1. Sn3SeS5 in R3, under uniaxial strain of -0.75% in the [11-20] direction: HSE06+D3(BJ) volume per atom 22 Å³/atom
2. BaMg5Ag2 in Immm: r2SCAN absorptive part of the interband relative permittivity at 3 eV 5.4, absorptive part of the interband relative permittivity at 5 eV 1.6
3. C6H4O4N2·2H2O in P-1: r²SCAN+rVV10 CBM effective mass 1.90 m0
4. Rb2NaHoF6 in I4/m: r2SCAN average Bader charge of Rb 0.91 e, average Bader charge of Na 0.90 e, average Bader charge of Ho 2.32 e, average Bader charge of F -0.84 e
5. Rb2LaBiSe4 in P2/m: PET-MAD-S 1.6 (machine-learned potential) polycrystalline shear modulus in the Voigt-Reuss-Hill approximation 19.35 GPa, modulus of elasticity (Hill average) 48.66 GPa, Poisson's ratio (Hill) 0.258, polycrystalline longitudinal elastic wave velocity vl 3.372 km/s, S-wave velocity of the polycrystalline material 1.927 km/s, Debye temperature derived from elastic moduli 198.2 K
6. Na4CuAuAs2 in C2/m: r2SCAN average Bader charge of Na 0.82 e, average Bader charge of Cu -0.05 e, average Bader charge of Au -0.73 e, average Bader charge of As -1.24 e
7. Mn3Pd12Bi in P4/mmm: r2SCAN calculated band gap with SOC 0.00 eV
8. VCoAs in Pnma: r2SCAN calculated bandgap energy 0.2 eV
9. NiSiTe in Pca21: HSE06 + SOC Sa (undoped, 300 K) 37 μV K⁻¹, Sa (undoped, 600 K) 60 μV K⁻¹, Sa (undoped, 900 K) 68 μV K⁻¹, thermoelectric power of the undoped crystal parallel to the b axis at 300 K 40 μV K⁻¹, thermoelectric power of the undoped crystal parallel to the b axis at 600 K 72 μV K⁻¹, thermoelectric power of the undoped crystal parallel to the b axis at 900 K 85 μV K⁻¹
10. Ag2ZnSiSeS3 in Cm: r²SCAN+rVV10 bulk modulus B 69 GPa
11. SrCaNCl in R-3m: r²SCAN+D4 minimum optical phonon frequency ω_min at the Γ point (imaginary modes negative) 55.81 1/cm, relative permittivity εr (electronic contribution, averaged over directions) 4.325, polarization-averaged long-wavelength refractive index 2.080, double refraction (ne − no) -0.089
12. amorphous (TiO2)0.59(HfO2)0.41: r2SCAN (remark: a learned potential made the glass) zero-frequency dielectric constant 23.851
13. smithsonite (zinc carbonate) in R-3c: r²SCAN0 volume per atom 9 Å³/atom; vs experiment: volume = 9.39 Å³/atom (diffraction)
14. TaNi9Al2 in P4/mmm: r2SCAN shear modulus of elasticity 107 GPa, E-modulus 275 GPa, Poisson's ratio σ 0.29, volumetric mass density 9.36 g/cm³, bulk modulus 216 GPa, A^U 0.86
15. Sr2Bi2O5 in P21/c, Zn substituting for Bi, 1 in 8: MS1 calculated widest band gap in the vicinity of the Fermi level 2.262 eV, calculated ε(lowest unoccupied) − ε(highest occupied) 0.000 eV
16. WVN2 in P-6: PBEsol (remark: without LO-TO splitting) ω_max(Γ) 661 1/cm
17. R-3m KYS2(0001) on Pnma SrY2O4(100): r²SCAN+rVV10 work of separation (WoS) 0.97 J/m², shortest distance across the interface 2.61 Å, interface dipole potential step ΔV -1.63 eV
18. magnesia (MgO) in Fm-3m, B_Mg–V_O pair: HSE06 (remark: B_Mg–v_O can rearrange into a lower defect) E_bind (positive = bound) for p-type limit, EF = Ev 0.48 eV, E_bind (positive = bound) for EF = Ev + Eg/2 0.30 eV, E_bind (positive = bound) for neutral pair from neutral constituents 0.59 eV
19. Hf2NiPdCu2In2 in P-4m2: r2SCAN absorptive part of the interband relative permittivity at 3 eV 11, absorptive part of the interband relative permittivity at 5 eV 12
20. In4SiTe3Se in Pa-3: r²SCAN+rVV10 volume per atom 30 Å³/atom
21. Cr5Ge3 in I4/mcm, single iridium impurity atom: r2SCAN (remark: it replaces Ge; with a chemical potential of -0.03 eV for the replaced atom) heat of solution ΔH_sol from the pure element -1.17 eV
22. Ba2Si(BF4)2F6 in P1, gap: HSE06, wavelength: 258, thickness: 500: r²SCAN with independent particles and HSE06's gap, at long wavelengths long-wavelength refractive index (IPA) 1.43, IPA birefringence Δn(0) in the static limit 0.010
23. AgAuNb2S4 in P-3m1: r2SCAN formation energy -0.9 eV per atom
24. B2PSb in I-42d: PET-MAD-S 1.6 (machine-learned potential) bulk modulus B 138 GPa